Na3SbO3 in I-43m, Cl substituting for O by r2SCAN with HSE06 band edges → donor level (+1/0) above E_v 1.88 eV, donor ionization energy (+1/0) 2.21 eV, acceptor ionization energy (0/−1) 2.94 eV, acceptor level (0/−1) below E_c 1.15 eV
C6H4Cl4GaNSTe in P-1 by r2SCAN+rVV10 → average Bader charge of Cl -0.62 e
Tl3VCl7 in Cm by r2SCAN+U+rVV10 → effective mass of electrons along the crystallographic c axis 0.72 m_e, electron m* (∥ b) 12 m_e, electron effective mass m* parallel to the reciprocal axis a* 14 m_e
LuNaTe2 in P63/mmc by HSE → bulk elastic modulus 32 GPa
FeHg2RbF8 in P-1 by HSE → calculated band gap E_g 3.90 eV
SnPt6Ti in I4/mmm by r²SCAN → volume 15.7 Å^3/atom
Fe3Sn in P63/mmc, +1% uniaxial strain along [1-100], other dimensions held by PET-OMat-S (machine-learned potential) → strain energy per atom 0.823 meV atom⁻¹, σ_uniaxial (tensile > 0) 1.885 GPa
CoSnS2O8 in P-1 by r2SCAN+U → K/G 2.01, longitudinal sound velocity 5.03 km/s, speed of sound (transverse waves) 2.75 km/s, v_m 3.07 km/s, Debye temp. 388 K, theoretical minimum κ_L 1.1 W/(m·K)
V3CaO5 in P21/m by r2SCAN+U → average Bader charge of Ca 1.56 e, average Bader charge of V 1.78 e, average Bader charge of O -1.38 e
GaPt6Ni2 in C2/m by r²SCAN → bulk elastic modulus 226 GPa
Pd5AgP in P4/mmm by PBEsol+DMFT → highest long-lived on-site d-electron moment in the paramagnetic (PM) phase 0.009 μ_B, maximum equal-time d-shell moment 0.706 μ_B
V2NaCsSi4O12 in C2/m, temperature: 300 by Boltzmann equation in the hybrid HSE06 → mean ratio of phonon linewidth to phonon frequency at 300 K from the Boltzmann equation with HSE06 force constants 1.12 %, off-diagonal share of the lattice thermal conductivity at 300 K in an HSE06 BTE calculation 4.95 %
amorphous Ta0.54Ge0.26Ti0.2O2.27 by r2SCAN+rVV10 (remark: a learned potential made the glass) → harmonic heat capacity at 500 K 0.437 kJ/(kg K), harmonic heat capacity at 600 K 0.454 kJ/(kg K)
trirutile Ta2MgO6, Ta-on-Mg antisite by DD-RSH-CAM (remark: further charges may be stable) → triple donor level (+3/+2) above E_v 4.49 eV, triple donor level (+3/+2) below E_c 1.07 eV, double donor level (+2/+1) above E_v 4.79 eV, double donor level (+2/+1) below E_c 0.76 eV
Nb3SnS6 in P6322 by r²SCAN → superconducting gap Δ 0.037 meV, λ_L 100 nm, SC coherence length (ξ) 1600 nm, γ (with electron-phonon mass enhancement) 9.4 mJ/(K² mol of formula units), spin-summed density of states at the Fermi energy 0.29 per eV per atom, ħω_p 2.3 eV
Zn3Cd3SeOTe4 in Cm by r²SCAN → volume 27.4 Å^3/atom
WBaO4 in P21/m by r²SCAN → effective mass of holes in the b direction 1.4 m_e, hole effective mass at 4° from the normal to the ab plane 2.5 m_e, hole effective mass m_h* at 4° from [100] 10 m_e
SnNi6Hf in P4/mmm by r²SCAN → bulk elastic modulus 192 GPa
AuGa in Pnma, (100) surface, 6.1 Å film by GGA-PBEsol → work function Φ 4.45 eV
Co2Ni in P-3m1 by GGA-PBEsol → plasma frequency of the majority-spin carriers 5.3 eV, N(E_F) for majority spin 0.16 per eV per atom, majority-spin electron–phonon coupling constant λ 0.061, electron–phonon transport coupling constant λ_tr for majority-spin carriers 0.058, plasma frequency of the minority-spin carriers 3.8 eV, minority-spin density of states at the Fermi level 0.69 per eV per atom
PbU4O12 in C2/m by r2SCAN+U → net spin moment 0.00 μB per atom
MgB4 in Pnma by r2SCAN+rVV10 → formation enthalpy -0.18 eV/atom [experimental value: formation enthalpy = -73.67 kJ/mol (calorimetry)]
Rh3Ir in P4/mmm by HSE → calculated band gap E_g 0.00 eV
Cu(001) on TiO2(001) (brookite structure) by r2SCAN+rVV10 → interfacial distance 1.72 Å
AgErBaS3 in C2/m by r²SCAN → vibrational Helmholtz energy A_vib at 50 K 27 meV atom⁻¹, vibrational Helmholtz energy A_vib at 100 K 21 meV atom⁻¹, vibrational Helmholtz energy A_vib at 200 K -3 meV atom⁻¹, vibrational Helmholtz energy A_vib at 298 K -38 meV atom⁻¹, vibrational Helmholtz energy A_vib at 600 K -188 meV atom⁻¹, vibrational Helmholtz energy A_vib at 1000 K -446 meV atom⁻¹
olivine-type GaYCaO4 in Pnma by HSEsol → calculated band gap E_g 5.37 eV
CrTe5 in P2/m by r2SCAN+rVV10 → net spin moment 0.00 μB per atom
InCu2Ca2 in Cmmm by r²SCAN → λ_dip (reflectance) 410 nm, R at the reflectance dip 42 %
C18H12Dy2O14 in P-1 by r2SCAN+rVV10 → hole effective mass along a direction 4° from [1−10] 18 m_e, hole effective mass along a direction 8° from [11−1] 37 m_e
ThTl2Cl6 in P21/c by r2SCAN+rVV10 → Bader volume averaged over Tl sites 31.2 Å³, Bader volume averaged over Th sites 19.7 Å³, Bader volume averaged over Cl sites 33.1 Å³
Ti5CSb3 in P63/mcm by r²SCAN → interband contribution to ε_2 at 3 eV 13, interband contribution to ε_2 at 5 eV 11
As4Te3 in R-3m, +1.6% biaxial strain in (0001), no Poisson relaxation by OFR2 → electronic density of states near the Fermi level (within about 0.2 eV) 0.061 states/eV per atom